Simulation summary

## Zn<sub>4</sub>Si<sub>10</sub>O<sub>23</sub>F<sub>2</sub> (space group C2)
HSEsol results
mean atomic volume: 14.0 Å³/atom

## AgSeF<sub>5</sub> (space group Cc), holes in the valence band
r²SCAN with spin–orbit coupling results
remark: The holes are so heavy that they may hop rather than move in bands, which the calculation assumes
Seebeck coefficient at 300 K and a carrier concentration of 1e+18 cm⁻³: 799 μV K⁻¹
Seebeck coefficient at 300 K and a carrier concentration of 1e+19 cm⁻³: 601 μV K⁻¹
Seebeck coefficient at 300 K and a carrier concentration of 1e+20 cm⁻³: 402 μV K⁻¹
Seebeck coefficient at 300 K and a carrier concentration of 1e+21 cm⁻³: 199 μV K⁻¹

## Ca<sub>2</sub>Cr<sub>3</sub>O<sub>8</sub> (space group P-1)
r²SCAN+U results
elastic stiffness C45: -3.6 GPa
elastic stiffness C46: -17.3 GPa
elastic stiffness C56: -0.3 GPa

## Ce<sub>10</sub>S<sub>19</sub> (space group P4<sub>2</sub>/n)
HSE06 results
computed minimum direct band gap: 1.21 eV

## Ca<sub>3</sub>Si<sub>2</sub>O<sub>7</sub> (space group Ima2)
a hybrid's calculation of manganese's light (HSE06 ΔSCF on r²SCAN+U's structure, scaled to measurement) results
emission energy E<sub>em</sub> of Mn²⁺: 2.17 eV

## LaScO<sub>3</sub> (space group I4/mcm)
r2SCAN results
electric field gradient V<sub>zz</sub> at La: -24.5 ×10²¹ V/m²
asymmetry parameter of the electric field gradient at La: 0.00
abs(C<sub>Q</sub>) for La: 122 MHz
highest ν<sub>NQR</sub>(La): 26.1 MHz
electric field gradient V<sub>zz</sub> at Sc: -2.45 ×10²¹ V/m²
asymmetry parameter of the electric field gradient at Sc: 0.00

## V2MnCo2NiSb3 (space group Imm2)
r2SCAN results
G: 65 GPa
Young's modulus: 167 GPa

## La<sub>2</sub>Cu<sub>4</sub>AgGa<sub>3</sub> (space group P-4m2)
r2SCAN results
optical reflectivity R at 450 nm: 49 %
optical reflectivity R at 550 nm: 55 %
optical reflectivity R at 633 nm: 63 %
optical reflectivity R at 650 nm: 63 %

## BaPt<sub>3</sub>In<sub>4</sub> (space group R-3m)
r2SCAN results
density of states at the Fermi level: 0.44 per eV per atom

## Sr<sub>2</sub>Au<sub>3</sub>Al<sub>5</sub> (space group Ibam)
r2SCAN results
optical reflectivity R at 450 nm: 48 %
optical reflectivity R at 550 nm: 62 %
optical reflectivity R at 633 nm: 62 %
optical reflectivity R at 650 nm: 63 %

## Ag2HgSiSe2S2 (space group Fmm2)
HSE06 with spin–orbit coupling results
ratio of a-axis electrical conductivity to relaxation time at 600 K without doping: 0.00015 ×10¹⁸ per Ω m s
ratio of a-axis electrical conductivity to relaxation time at 900 K without doping: 0.0091 ×10¹⁸ per Ω m s
σ<sub>b</sub>/τ (undoped, 600 K): 0.00018 ×10¹⁸ per Ω m s
σ<sub>b</sub>/τ (undoped, 900 K): 0.011 ×10¹⁸ per Ω m s
ratio of c-axis electrical conductivity to relaxation time at 600 K without doping: 8.6e-05 ×10¹⁸ per Ω m s
ratio of c-axis electrical conductivity to relaxation time at 900 K without doping: 0.0052 ×10¹⁸ per Ω m s

## TmTl<sub>3</sub> (space group Pm-3m)
r2SCAN results
high-energy cut-off of the phonon spectrum: 14 meV

## PbUO<sub>4</sub> (space group Pbcm), self-trapped hole (STH)
r2SCAN results
remark: no self-trapped carrier was found
self-trapping energy E<sub>ST</sub>: 0.00 eV

## TaRuAl (space group Amm2)
r2SCAN results
mass density: 11.12 g/cm³
average nearest-neighbor distance: 2.606 Å
length of lattice vector a: 8.057 Å
unit-cell edge length b: 5.211 Å
cell parameter along the c axis: 8.793 Å
mean first-shell distance ⟨R⟩ for the Ta site: 2.995 Å

## Mg3Pt2Ga (space group Ibam)
r2SCAN results
mean atomic volume: 17.9 Å³/atom

## SrTaNO<sub>2</sub> (space group I4cm)
r2SCAN results
remark: doubtful
κ<sub>L</sub>,c(300 K): 7.312 W/mK

## Rb2VS3 (space group C2/m)
r²SCAN+rVV10 results
formation energy: -1.40 eV atom⁻¹

## Ca3AlN (space group Pm-3m), on the lattice of Ca3GaN
LDA results
remark: without LO-TO splitting
highest-frequency Γ mode without LO–TO splitting: 317 cm⁻¹

## W(100) (Pm-3n) on top of MgTe<sub>2</sub>(100) (Pa-3)
r²SCAN+rVV10 results
remark: this method failed a lab check: work of separation
W<sub>sep</sub>: 2.41 J/m2

## Bi(SO<sub>4</sub>)F (space group C2/m), conduction electrons
HSE06 with spin–orbit coupling results
Seebeck coefficient at 600 K and a carrier concentration of 1e+18 cm⁻³: -666 μV K⁻¹
Seebeck coefficient at 600 K and a carrier concentration of 1e+19 cm⁻³: -468 μV K⁻¹
Seebeck coefficient at 600 K and a carrier concentration of 1e+20 cm⁻³: -274 μV K⁻¹
Seebeck coefficient at 600 K and a carrier concentration of 1e+21 cm⁻³: -108 μV K⁻¹

## Rb<sub>2</sub>KTlI<sub>4</sub> (space group P2/m)
PBEsol results
formation energy: -1.41 eV atom⁻¹

## Pt<sub>7</sub>Cu<sub>3</sub> (space group C2/m)
r2SCAN results
ε<sub>1</sub> at 633 nm: -19
imaginary relative permittivity (2nk) at 633 nm: 23

## Nd2Ni2GeSi (space group P-6m2)
HSE06 results
computed energy gap: 0.00 eV

## CuNiF<sub>4</sub> (space group P2<sub>1</sub>/c)
r²SCAN+U results
Cu root mean square displacement (1D RMSD) at 298 K: 0.083 Å
Ni root mean square displacement (1D RMSD) at 298 K: 0.076 Å
F root mean square displacement (1D RMSD) at 298 K: 0.104 Å

## C<sub>16</sub>H<sub>15</sub>N<sub>3</sub>S<sub>2</sub> (space group P-1)
HSE06 results
computed energy gap: 2.72 eV

## Cu<sub>2</sub>ZnGeTe<sub>4</sub>(001) (I-4) with an YSi<sub>2</sub>(001) (I4<sub>1</sub>/amd) overlayer
r²SCAN+rVV10 with HSE06 band edges results
remark: this method failed a lab check: a barrier's change between two metals on one substrate
Schottky barrier to the conduction band: 0.176 eV
Schottky barrier to the valence band: 0.213 eV

## Cs2CoP4O12 (space group P21/c)
r²SCAN+U results
mean Bader atomic volume of cesium: 38.1 Å3
mean Bader atomic volume of cobalt: 9.2 Å3
mean Bader atomic volume of phosphorus: 2.9 Å3
mean Bader atomic volume of oxygen: 17.0 Å3

## ordered AlAs<sub>0.25</sub>Sb<sub>0.75</sub> (space group Pmm2)
r²SCAN50 results
computed direct gap E<sub>g</sub>,dir: 3.419 eV

## spinel ZnGa<sub>2</sub>O<sub>4</sub> (space group Fd-3m)
PBEsol results
formation energy: -1.89 eV atom⁻¹

## Ca<sub>3</sub>WO<sub>6</sub> (space group P2<sub>1</sub>/c), Ca<sub>i</sub> center
r²SCAN with HSE06 band edges results
remark: further charges may be stable
number of unpaired electrons in the +2 charge state: 0.00
number of unpaired electrons in the +1 charge state: 1

## AgGeBO<sub>4</sub> (space group I-4)
r2SCAN results
Fröhlich coupling constant α for electrons: 1.60
electron polaron binding energy: 112 meV
electron-polaron mass m<sub>pol</sub>: 0.55 m0
Fröhlich α (holes): 5.17
polaron binding energy E<sub>p</sub> (holes): 384 meV
mean polar LO phonon energy: 68 meV

## FeCo<sub>3</sub>Ir (space group C2/m)
r2SCAN results
plasma energy: 5.21 eV
rms Fermi velocity ⟨v_F²⟩^(1/2): 4.24 ×10⁵ m/s
ρ<sub>0</sub> × λ: 9.21 ×10⁻¹⁶ Ω m²
min. plasma freq.: 5.06 eV
largest principal plasma frequency: 5.34 eV
product of resistivity and electron mean free path along the most favourable axis: 8.10 ×10⁻¹⁶ Ω m²